CuAu-ordered GaSb0.5As0.5
functional: PBEsol
average linear thermal expansion coefficient at room temperature: 6.640 ppm/°C
mode-averaged Grüneisen parameter at room temperature: 0.769
Cp(300 K): 47.36 J/(mol K)
entropy (298.15 K): 72.22 J/(mol K)

NaCl-type LaSe
functional: PET-OMAD-S (machine-learned potential)
average linear thermal expansion coefficient at room temperature: 6.947 ppm/°C
mode-averaged Grüneisen parameter at room temperature: 1.208
Cp(300 K): 48.84 J/(mol K)
entropy (298.15 K): 85.50 J/(mol K)
lab value: heat capacity 11.757 cal/(mol K) (298 K), standard entropy 19.4 cal/(mol K) (298 K)

Al
functional: PBEsol
average linear thermal expansion coefficient at room temperature: 19.15 ppm/°C
mode-averaged Grüneisen parameter at room temperature: 2.026
Cp(300 K): 23.78 J/(mol K)
entropy (298.15 K): 26.69 J/(mol K)
lab value: linear thermal expansion coefficient 23.5 10⁻⁶/K (99.8% purity), Grüneisen parameter 2.17 (293 K, from expansion), heat capacity 24.3 J/(mol K) (fcc, 298 K), standard entropy 28.33 J/(mol K) (298.15 K)

BaMg2BiAs (C2/m)
functional: PBEsol
average linear thermal expansion coefficient at room temperature: 13.82 ppm/°C
mode-averaged Grüneisen parameter at room temperature: 1.279
Cp(300 K): 120.95 J/(mol K)
entropy (298.15 K): 195.10 J/(mol K)

Ag
functional: PBE
average linear thermal expansion coefficient at room temperature: 21.29 ppm/°C
mode-averaged Grüneisen parameter at room temperature: 2.531
Cp(300 K): 25.78 J/(mol K)
entropy (298.15 K): 44.31 J/(mol K)
lab value: linear thermal expansion coefficient 20 10⁻⁶/K (cubic, 298 K), Grüneisen parameter 2.34 (298 K, from compiled expansion), heat capacity 25.5 J/(mol K) (fcc (A1), 298 K), standard entropy 10.2 cal/(mol K) (298 K, heat capacity integration)

collapsed tetragonal CaFe2As2
functional: PBEsol
average linear thermal expansion coefficient at room temperature: 12.31 ppm/°C
mode-averaged Grüneisen parameter at room temperature: 1.523
Cp(300 K): 117.30 J/(mol K)
entropy (298.15 K): 139.40 J/(mol K)

Ru4Al3Si (Im-3m)
functional: PET-OMAD-S (machine-learned potential)
average linear thermal expansion coefficient at room temperature: 8.724 ppm/°C
mode-averaged Grüneisen parameter at room temperature: 2.002
Cp(300 K): 179.60 J/(mol K)
entropy (298.15 K): 197.84 J/(mol K)

ordered Mg0.25Cd0.75Te (Cm, No. 8)
functional: PBEsol
average linear thermal expansion coefficient at room temperature: 3.423 ppm/°C
mode-averaged Grüneisen parameter at room temperature: 0.349
Cp(300 K): 48.32 J/(mol K)
entropy (298.15 K): 91.52 J/(mol K)